With r2SCAN, we obtain for AlAsFNaO$_{4}$ in #15 (remark: without LO-TO splitting) a highest zone-center phonon frequency of 919 cm-1.
Calculations on Zr4N5 in C2/m with PET-MAD-S 1.6 (machine-learned potential) (remark: without LO-TO splitting) yield a highest zone-center phonon frequency of 678 cm-1.
With HSE06, we obtain for Sr2AuAs in Fm-3m (on the lattice of Ba2AuAs) (remark: without LO-TO splitting) a highest zone-center phonon frequency of 103 cm-1.
Calculations on 1T-PdSe2 in P-3m1 (at 20 GPa) with HSE12s (remark: without LO-TO splitting) yield a highest zone-center phonon frequency of 276 cm-1. In the lab, PdSe2 (orthorhombic puckered pentagonal layered, Pbca) at ambient pressure shows a highest zone-centre phonon of 271.5 cm⁻¹ (300 K, Raman).
With PBEsol, we obtain for CmPd2 in Fd-3m (remark: not the ground state; without LO-TO splitting) a highest zone-center phonon frequency of 269 cm-1.
With PBEsol, we obtain for Ba$_{2}$LaNbO$_{6}$ in #12 (-1% uniaxial strain along [010]) (remark: without LO-TO splitting) a highest zone-center phonon frequency of 755 cm-1.
Calculations on L12-ordered CoPt$_{3}$ (+3.6% shear strain between [110] and [001]) with HSE12s (remark: without LO-TO splitting) yield a highest zone-center phonon frequency of 209 cm-1.
With r2SCAN, we obtain for Lu$_{4}$O$_{9}$Sr$_{3}$ in #146 (remark: without LO-TO splitting) a highest zone-center phonon frequency of 674 cm-1.